First-principles data

r2SCAN+rVV10 run on SrCaZnSbAs(010) surface (#36), top layer Sr, then As finished: outward relaxation of surface Sr atoms relative to the slab center = -1.14 Å
r²SCAN run on NaLi2Rh3S6 (#148), under uniaxial strain of +0.8% in the [0001] direction finished: calculated E_gap = 1.2 eV
r2SCAN+rVV10 run on CmAtBr2 (#12) finished: size of the spin moment μS per curium atom with spin-orbit interaction included = 6.57 Bohr magnetons
r²SCAN run on Ba2Au2Sn3 (#63) finished: imaginary part of the dielectric constant due to interband transitions at 0.5 eV = 26, imaginary part of the dielectric constant due to interband transitions at 0.75 eV = 25, imaginary part of the dielectric constant due to interband transitions at 1 eV = 17, imaginary part of the dielectric constant due to interband transitions at 1.25 eV = 21, imaginary part of the dielectric constant due to interband transitions at 1.5 eV = 22, imaginary part of the dielectric constant due to interband transitions at 2 eV = 19
GLLB-SC run on In2Al2PAs3 (Cmm2), +1.5% biaxial strain in the (001) plane finished: calculated minimum direct band gap = 1.734 eV
r²SCAN run on Ca2Ge2TeSe3 (#6) finished: average distance between Te and its 6 nearest neighbours = 3.048 Å, average distance between Se and its 6 nearest neighbours = 2.955 Å
r2SCAN+rVV10 run on SrLaSe2 (#123) finished: density of states at the Fermi level = 0.36 per eV per atom
HSE06 run on wurtzite GaN (P63mc), vacancy of Ga next to a vacancy of N (remark: shallow levels aren't counted) finished: max. stable charge state = 3 e, lower limit of the stable charge-state range = -2 e
HISS run on PtNi (#166) finished: density of states within about 0.2 eV of the Fermi energy = 0.254 states/eV per atom, spin polarisation near the Fermi level = 1.82 %, largest single-site spin moment (m_max) = 1.193 Bohr magnetons; vs experimental value: Ni0.5Pt0.5 (alloy, Fm-3m): ordered moment = 0.28 μB (for Ni, magnetic diffuse neutron scattering)
r2SCAN+U+rVV10 run on kambaldaite (NaNi4(CO3)3(OH)3·3H2O) finished: E_above_hull = 6 meV per atom, density ρ = 3.26 g/cm^3; vs experimental value: density = 3.18 g/cm³ (kambaldaite, measured specific gravity)
r²SCAN run on MgAg2In2 (Pmmn) finished: mean net atomic charge of Mg from Bader analysis = 1.56 e, mean net atomic charge of Ag from Bader analysis = -0.90 e, mean net atomic charge of In from Bader analysis = 0.12 e
r2SCAN+rVV10 run on C12H18F12FeN6Sb2 (#148) finished: mean net atomic charge of Fe from Bader analysis = 1.46 e, mean net atomic charge of Sb from Bader analysis = 3.39 e, mean net atomic charge of C from Bader analysis = 0.52 e, mean net atomic charge of N from Bader analysis = -1.36 e, mean net atomic charge of H from Bader analysis = 0.13 e, mean net atomic charge of F from Bader analysis = -0.73 e
r2SCAN+U run on Fe(PO4)F (#15), at T = 600 K finished: lattice thermal conductivity along the a axis within a single 100 nm grain = 2.4 W/m-K, lattice contribution to the thermal conductivity along b within one grain of size 100 nm = 1.1 W/m-K, lattice thermal conductivity along the c axis within a single 100 nm grain = 2.2 W/m-K
r2SCAN+rVV10 run on LaInGeS4 (P21) finished: E_above_hull = 126 meV per atom, cohesive energy Ec = 4.50 eV/atom, density ρ = 4.16 g/cm^3
PET-OMAD-S (machine-learned potential) run on TaVSi2As2 (P4mm) finished: lowest zone-centre optic mode frequency (negative when imaginary) = 125.6 cm-1
HSE06 run on Mg2TiSnO6 (R3) finished: calculated E_gap = 4.9 eV
r²SCAN run on kagome CoSn finished: density ρ = 8.61 g/cm^3, decomposition energy (negative if stable) = 56 meV per atom, cohesive energy Ec = 3.90 eV/atom, Fermi-level density of states = 0.49 per eV per atom
r²SCAN run on La2CoRuGe2 (#115) finished: shortest Co–Ge bond length = 2.47 Å, shortest Ru–Ge bond length = 2.47 Å, shortest La–Co bond length = 3.06 Å
HSE06 + spin-orbit coupling run on CaSc2O4 (Pnma), holes finished: S (900 K, doping 1e+18 cm⁻³) = 786 uV/K, S (900 K, doping 1e+19 cm⁻³) = 587 uV/K, S (900 K, doping 1e+20 cm⁻³) = 390 uV/K, S (900 K, doping 1e+21 cm⁻³) = 202 uV/K
r²SCAN run on Y3PtGa3Ge2 (#189) finished: ωp = 3.36 eV, root mean square (RMS) electron velocity on the Fermi surface = 4.82 ×10⁵ m/s, ρλ = 22.5 ×10⁻¹⁶ Ω m², ωp,min = 3.30 eV, ωp,max = 3.40 eV, product of bulk resistivity and mean free path (ρ0λ) along the optimal axis = 21.1 ×10⁻¹⁶ Ω m²
r²SCAN run on Zr3Rh4Cu (#47) finished: stiffness matrix element C44 = 87.2 GPa, stiffness matrix element C55 = 61.4 GPa, stiffness matrix element C66 = 74.1 GPa
r²SCAN run on TaFeOsAl (F-43m), neutral Fe vacancy, Fe-rich finished: formation energy E_f = 1.3 eV
r2SCAN+U run on SrCo2(PO4)2 (#2), at T = 300 K finished: median phonon mean free path for heat conduction = 31 nm, thermal-conductivity-weighted median phonon group velocity = 2.6 km s⁻¹, median phonon lifetime (heat-carrying modes) = 8.7 ps
r2SCAN+U run on CuUO4 (P21/c) finished: mean net atomic charge of Cu from Bader analysis = 1.27 e, mean net atomic charge of U from Bader analysis = 3.04 e, mean net atomic charge of O from Bader analysis = -1.08 e
HSE06 run on Co(H2PO4)2·2H2O (#14) finished: max. abs. magnetic moment per Co atom (within atomic spheres) = 2.67 Bohr magnetons
r2SCAN+rVV10 run on C4H6N4 (#15) finished: electron band mass = 3.50 mₑ
HSE06 + spin-orbit coupling run on BiAsSe3 (#11), electrons as charge carriers finished: S (300 K, doping 1e+18 cm⁻³) = -362 uV/K, S (300 K, doping 1e+19 cm⁻³) = -188 uV/K, S (300 K, doping 1e+20 cm⁻³) = -102 uV/K, S (300 K, doping 1e+21 cm⁻³) = -23 uV/K
r²SCAN run on CsK2IrO4 (#139) finished: n(Cs 5p) per atom summed over filled states = 5.9, band center ε_5p − E_VBM of occupied Cs states = -7.98 eV, n(K 3p) per atom summed over filled states = 6.0, band center ε_3p − E_VBM of occupied K states = -13.50 eV, n(Ir 5d) per atom summed over filled states = 6.4, band center ε_5d − E_VBM of occupied Ir states = -4.15 eV
r2SCAN+U shifted to the HSE06 gap run on BaSr2VF8 (#10) finished: n∞ = 1.51, high-frequency dielectric constant = 2.28, refractive index n (λ = 589 nm) = 1.52, long-wavelength refractive-index anisotropy = 0.011, birefringence at 589 nm = 0.011, Abbe's number = 82
PBEsol run on Rh4NiAl5 (#123) finished: density of states within about 0.2 eV of the Fermi energy = 0.367 states/eV per atom, Voigt–Reuss–Hill shear modulus = 95.71 GPa, E_Hill = 248.3 GPa, elastic tensor component C11 = 307.4 GPa, elastic tensor component C12 = 137.2 GPa, elastic tensor component C13 = 169.4 GPa
r2SCAN+rVV10 run on Sc3SbTe2 (C2/c) finished: stiffness matrix element C44 = 55.8 GPa, stiffness matrix element C55 = 55.1 GPa, stiffness matrix element C66 = 40.3 GPa, stiffness matrix element C15 = -20.5 GPa, stiffness matrix element C25 = 22.1 GPa, stiffness matrix element C35 = 1.0 GPa
r²SCAN run on crystalline HfZr on amorphous HfSiO4 with 4.5 O/nm² between them (remark: a learned potential made the glass; this method failed its lab check) finished: effective work function (EWF) = 3.736 eV